When K2S (Fm-3m) is calculated with DFT-PBEsol, the bulk modulus is 21 GPa.
We ran DFT (r2SCAN) on Ba$_2$CuO$_3$ (barium copper oxide) (No. 71) and found that its maximum local magnetic moment is 0.41 Bohr magnetons, its saturation magnetisation μ_0M_s is 0.00 T and its E(lowest non-FM order) − E(FM) is -50 meV per magnetic atom.
When Zr3MoAl2N2 (P3m1) is calculated with DFT-PBEsol, the formation energy is -0.97 eV per atom.
When KAg$_2$SbS$_4$ (No. 121) is calculated with r2SCAN+rVV10, the electron effective mass m* is 0.28 m_e.
We ran DFT (r2SCAN) on intermetallic HfHg (No. 74) and found that its formation energy is -0.04 eV per atom.
We ran PET-OMat-S (machine-learned potential) on T2-MgAl$_2$C$_2$ (+1% [11$\bar{2}$0] uniaxial strain) and found that its V/N is 11.6 Å³/atom. When unstrained MgAl2C2 (P-3m1) is measured, the volume is 11.49 Å³/atom (298 K, diffraction).
When NaZnF3 (Pnma) (+3% biaxial strain in the (001) plane) is calculated with DFT-PBEsol, the V/N is 12.1 Å³/atom. As measured, unstrained NaZnF3 (Pnma) has a volume of 11.72 Å³/atom (293 K, diffraction).
When CaTaO$_2$N (calcium tantalum oxynitride) (No. 26) is calculated with Boltzmann equation in r2SCAN, the ratio of coherence conductivity κ$_c$ to total lattice thermal conductivity κ$_L$ at 300 K (BTE with the r2SCAN functional) is 16 %, the directionally averaged lattice thermal conductivity κ$_L$ at 300 K from the r2SCAN phonon BTE is 3.91 W m⁻¹ K⁻¹, the κ$_L$,max/κ$_L$,min at 300 K (r2SCAN, BTE) is 1.26, the smallest principal value of the lattice thermal conductivity tensor at 300 K from the Boltzmann transport equation with r²SCAN is 3.35 W m⁻¹ K⁻¹, the mean relative spectral width of the phonon modes at 300 K from Boltzmann transport theory at the r²SCAN level is 2.5 % and the r2SCAN lattice thermal conductivity at 300 K for a grain size of 20 nm is 2.3 W m⁻¹ K⁻¹.
When intermetallic NaBi (No. 123) is calculated with r2SCAN+rVV10, the minimum plasma energy over polarizations is 3.35 eV, the solar-weighted absorptance of a planar surface is 25 %, the localised surface plasmon Q factor (−ε$_1$/ε$_2$) for 555 nm light is 6.99, the optical reflectivity at a wavelength of 555 nm is 72 % and the ΔR between polarizations at 555 nm is 74 points.
When MoO$_2$Br$_2$ (molybdenum dibromide dioxide) (No. 9) is calculated with optB86b-vdW, the V/N is 22.5 Å³/atom.
When TlCl (thallium chloride) (No. 63) is calculated with rev-vdW-DF2, the net magnetic moment μ is 0.00 μB/atom.
When Sr$_2$CaMoO$_6$ (strontium calcium molybdenum oxide) (No. 225) (at a pressure of 4.5 GPa) is calculated with DFT-PBEsol, the electron effective mass m* is 0.83 m_e.
We ran DFT (LDA) on MoPt2-type VNi$_2$ and found that its electronic density of states near the Fermi level (within about 0.2 eV) is 0.813 states/eV per atom and its average Fermi velocity is 3.658 10⁵ m/s.
When Lu2ZnP2S (R3m) is calculated with r2SCAN+rVV10, the formation energy is -1.53 eV per atom.
When rock-salt KBr (Fm-3m) (at 6 GPa) is calculated with DFT-PBEsol (remark: doubtful), the α$_V$/3 (300 K) is 13.44 10⁻⁶/K and the Grüneisen parameter at 300 K is 1.195. Experimentally, KBr (Fm-3m) at ambient pressure has a linear thermal expansion coefficient of 40.3 10⁻⁶/K and a Grüneisen parameter of 1.45 (298 K, thermodynamic Grüneisen parameter).
When KNaCl$_2$ (potassium sodium chloride) (No. 166) is calculated with r2SCAN+rVV10, the formation energy is -2.20 eV per atom.
When TaTiC2 (P4/mmm) is calculated with DFT-PBEsol, the formation energy is -0.87 eV per atom.
We ran DFT (r2SCAN) on hcp cadmium (No. 194) and found that its ρλ figure of merit for basal-plane transport is 13.22 10⁻¹⁶ Ω m² and its (ρλ)_c is 11.62 10⁻¹⁶ Ω m².
When the (11-20) surface of Ag2Cu2Al (R3m) (5.6 Å film) is calculated with DFT (r2SCAN), the work function is 4.16 eV.
When ScAl2N3 (I-4m2) is calculated with DFT (LDA) (remark: doubtful), the harmonic mean of the directional hole effective masses is 1.742 m_e.
When AlB2-type vanadium diboride (No. 191) is calculated with DFT (r2SCAN), the ρλ figure of merit for basal-plane transport is 7.955 10⁻¹⁶ Ω m² and the (ρλ)_c is 6.174 10⁻¹⁶ Ω m².
We ran r2SCAN+rVV10 on BaGe$_4$Si$_2$ (No. 63) and found that its formation energy is -0.16 eV per atom.
When Na$_2$HgI$_4$ (sodium mercury iodide) (No. 111) is calculated with PBEsol+D3(BJ), the computed E$_{gap}$ is 2.01 eV.
We ran PBEsol, from the optical spectrum on MgIn$_2$Te (magnesium indium telluride) (No. 139) (wavelength: 633, thickness: 10) and found that its Drude plasma frequency is 6.17 eV.